Calculated properties

Calculations on CrYS₃(100) [Pnma] (terminated by 2 S over Y, from the bulk band edges) with HSE06 hybrid DFT yield a conduction band minimum below the vacuum level of 5.04 eV.
Calculations on cubic perovskite cesium trifluorozincate with DFT-LDA (remark: doubtful: it includes the strain energy of another functional's geometry) yield a formation energy per atom of -2.87 eV per atom.
Calculations on Pu₃YO₈ [R3̄m] with r2SCAN+U yield a mean imaginary part of the interband dielectric function from 800 to 2500 nm of 2.5.
With r2SCAN+U, we obtain for Sn₅Mn₃Li₄O₁₆ [Cm] an energy above the hull (EAH) of 26 meV per atom, a D_calc of 5.43 g/cm3 and a SOC-corrected formation energy of -2.036 eV per atom.
With r2SCAN meta-GGA, we obtain for BeFeSi [Fdd2] a r²SCAN energy gap without spin-orbit interaction of 0.94 eV.
Experiment gives PdSe (P42/mbc) a volume of 19.50 Å³/atom (153 K, diffraction). Calculations on PdSe [P42/mbc] with LAK yield a V/N of 21.4 A^3/atom.
With r2SCAN+rVV10, we obtain for BiPt₂La₂ [P4/mbm] a C11 of 126 GPa, a C12 of 70.8 GPa, a C13 of 78.1 GPa, a C33 of 117 GPa, a C44 of 28.7 GPa and a C66 of 36.8 GPa.
With r2SCAN meta-GGA, we obtain for Ir₄FeY₂P₃ [P4̄m2] a phosphorus 3p occupation number per atom of 3.6 and an EF-referenced center of mass of the occupied P 3p partial DOS of -5.62 eV.
Calculations on C8H4Cl2CuN2S4 [C2/m] with r2SCAN+rVV10 yield a nearest-neighbour C–H distance of 1.08 Å, a nearest-neighbour C–N distance of 1.33 Å, a smallest carbon–carbon separation d_min of 1.34 Å, a nearest-neighbour C–S distance of 1.73 Å, a nearest-neighbour Cu–N distance of 2.03 Å and a nearest-neighbour Cu–Cl distance of 2.26 Å.
Calculations on Cd₃Sc₉O₂ [P3̄m1] with r2SCAN meta-GGA yield a V/N of 19.0 A^3/atom.
With PBE0-1/3, we obtain for double perovskite HoBa₂SbO₆ (under biaxial strain of -1.5% in the (001) plane) (remark: not the ground state) a calculated bandgap of 7.32 eV.
With r2SCAN shifted to the HSE06 gap, we obtain for BaGd2ZnO5 [Pnma] a n (E ∥ a, λ = 589 nm) of 2.08, a refractive index along the b axis at 589 nm of 2.06 and a refractive index n in the crystallographic c direction at λ = 589 nm of 2.06.